elpasolite Cs2KEuF6, 151Eu Mössbauer spectrum
functional: r2SCAN
isomer shift against EuF3 (Eu): 2.5 mm/s

La2Co4GaGe3 (P-4m2, No. 115)
functional: r2SCAN
mean Bader basin volume (La): 20.6 Å³
mean Bader basin volume (Co): 14.9 Å³
mean Bader basin volume (Ga): 15.9 Å³
mean Bader basin volume (Ge): 18.9 Å³

Hf3TiSe8 (R-3m, No. 166)
functional: r²SCAN+rVV10
bulk over shear modulus: 1.86
longitudinal sound speed: 2.96 km/s
transverse sound speed: 1.66 km/s
mean sound speed: 1.85 km/s
Debye temperature: 188 K
minimum lattice thermal conductivity: 0.41 W/(m K)

YbAgGe (P-62m, No. 189)
functional: HSE06+D3
formation energy: -0.5 eV/atom

Sr3CaPa2P6 (C2/m, No. 12)
functional: r²SCAN+rVV10
field gradient Vzz (Ca): 1.11 ×10²¹ V/m²
field gradient's asymmetry (Ca): 0.02
quadrupole coupling size (Ca): 1.10 MHz
highest NQR line (Ca): 0.235 MHz
field gradient Vzz (Pa): 7.48 ×10²¹ V/m²
field gradient's asymmetry (Pa): 0.15

Ca2GeO4 (calcium orthogermanate) (Pnma, No. 62), O(i)
functional: r²SCAN with HSE06 band edges
zero phonon line (hole capture at charge -1): 2.91 eV
relaxation energy (hole capture at charge -1): 2.48 eV

VMnAl2 (P4/mmm)
functional: RPA@PBEsol
remark: doubtful: it includes the strain energy of another functional's geometry
formation energy: -0.2 eV/atom

CuAlBr4 (P-42c)
functional: r²SCAN+rVV10
electron effective mass: 0.33 m_e

LaTaO4 (lanthanum tantalate) (I4_1/a, No. 88), hole-type charge carriers
functional: HSE06 with spin–orbit coupling
Seebeck coefficient at 900 K (doping 1e+18 per cm³): 860 μV/K
Seebeck coefficient at 900 K (doping 1e+19 per cm³): 662 μV/K
Seebeck coefficient at 900 K (doping 1e+20 per cm³): 464 μV/K
Seebeck coefficient at 900 K (doping 1e+21 per cm³): 265 μV/K

CaSiF6 (Fm-3m), electrons
functional: r²SCAN with spin–orbit coupling
highest power factor over relaxation time (300 K): 3.4 ×10¹⁰ W/(m K² s)
highest power factor over relaxation time (600 K): 9.4 ×10¹⁰ W/(m K² s)
highest power factor over relaxation time (900 K): 17 ×10¹⁰ W/(m K² s)

AcIBrF (R3m, No. 160)
functional: r²SCAN shifted to the HSE06 gap with spin–orbit coupling
onset of direct absorption at 1 per μm: 4.30 eV
computed onset above band gap: 0.08 eV
onset of direct absorption at 10 per μm: 5.42 eV
direct absorption at 589 nm: 0.00 per μm
efficiency of an ideal solar cell 0.5 μm thick by direct absorption: 0.0 %

Ba3Zn2Sn7 (Cmmm, No. 65)
functional: r2SCAN
electrons per atom (filled shells, Ba 5p): 6.0
band centre from the Fermi level (filled shells, Ba 5p): -13.85 eV
electrons per atom (filled shells, Zn 3d): 10
band centre from the Fermi level (filled shells, Zn 3d): -7.75 eV
electrons per atom (filled shells, Sn 5s): 1.7
band centre from the Fermi level (filled shells, Sn 5s): -7.12 eV

Mg2SiTe4 (I-42m)
functional: r²SCAN+rVV10
computed band gap: 1.8 eV

BaZn3(NH2)3ClF4 (P1, No. 1)
functional: HSE06
computed band gap: 5.2 eV

Cs2Ag2PaSe4 (C2/m, No. 12)
functional: HSE06
computed band gap: 2.0 eV

Ba2Bi2O2Se3 (C2/m), at 300 K
functional: r²SCAN+rVV10
lattice thermal conductivity: 1.7 W/(m K)
isotopically pure lattice thermal conductivity: 1.7 W/(m K)
lattice thermal conductivity in 100 nm grains: 1.3 W/(m K)
lattice thermal diffusivity: 1.1 mm²/s
isochoric heat capacity: 1.47 MJ/(m³ K)
heat capacity weighted anharmonic linewidth percent of frequency: 3.0

CaAuAl4Ge2 (R-3m), (10-11) surface, ending in half a plane of Ca over Al
functional: r2SCAN
work function: 3.7 eV

BiInO3 (bismuth indate) (Pnma, No. 62), (010) face, terminated by a half-occupied layer of BiO, with O beneath
functional: r2SCAN
filled surface states above valence top: 0.10 eV
tensile surface stress averaged over directions: 1.9 N/m

orthorhombic zinc germanium nitride (Pna2_1, No. 33), (100) face, ZnGeN2-terminated, with ZnGeN2 beneath
functional: r2SCAN
surface energy: 1.8 J/m2

Ca3Al2O6 (tricalcium aluminate) (I4/mmm, No. 139), Al(Ca), site 2a at 0 0 0
functional: DD-RSH-CAM
transition level above valence band (+1/0): 4.98 eV
transition level below conduction band (+1/0): 0.91 eV
transition level above valence band (0/-1): 5.41 eV
transition level below conduction band (0/-1): 0.47 eV

Bi3(Se2O5)(SeO3)3F (P2_1, No. 4)
functional: r2SCAN
remark: signs depend on the cell's orientation
piezoelectric strain coefficient (d34): -4.2 pC/N
piezoelectric strain coefficient (d36): 1.9 pC/N

Sc2Ti2O5S2 (I4/mmm, No. 139)
functional: r2SCAN
electron effective mass: 0.96 m_e

C16H40As2N2Se6 (P-1)
functional: r²SCAN+rVV10
hole mass (at 8° from a): 20 m_e

CaAgZn2 (Cmcm)
functional: r2SCAN
volume: 20 Å³/atom

film of P6_3/mmc hafnium(0001) on Im-3m tantalum(110)
functional: r²SCAN+rVV10
work of separation: 4.35 J/m²
shortest distance across: 2.73 Å
contact potential: -0.446 eV

CuScSnS3 (Cmc2_1, No. 36)
functional: r²SCAN+rVV10
volume: 20 Å³/atom

Ba3Pb2Cl10 (R-3m, No. 166)
functional: r²SCAN+rVV10
field gradient Vzz (Pb): -5.72 ×10²¹ V/m²
field gradient's asymmetry (Pb): 0.00

Mg4GeSi (R-3m, No. 166), at 600 K
functional: r2SCAN
lattice thermal conductivity (a): 3.5 W/(m K)
lattice thermal conductivity (b): 3.5 W/(m K)
lattice thermal conductivity (c): 3.2 W/(m K)

YInF6 (Fm-3m, No. 225)
functional: HSE06
computed band gap: 8.3 eV

InSnTe2 (R-3m, No. 166)
functional: r²SCAN+rVV10
shear modulus: 16.9 GPa
Young's modulus: 45.3 GPa
Poisson ratio: 0.34
density: 6.62 g/cm³
hydrostatic bulk modulus: 47.5 GPa
universal anisotropy index: 1.4

Ti3W(PO4)6 (R3), at 300 K
functional: r2SCAN
lattice thermal conductivity within one 100 nm grain (c): 1.3 W/(m K)

ZnS (zinc sulphide) (P3m1, No. 156), -2% biaxial strain in the (11-20) plane
functional: r2SCAN
remark: without LO-TO splitting
highest zone-center phonon: 353 cm-1
experiment: unstrained ZnS (F-43m): highest zone-centre phonon = 276.9 cm⁻¹ (inelastic neutron scattering at room temperature)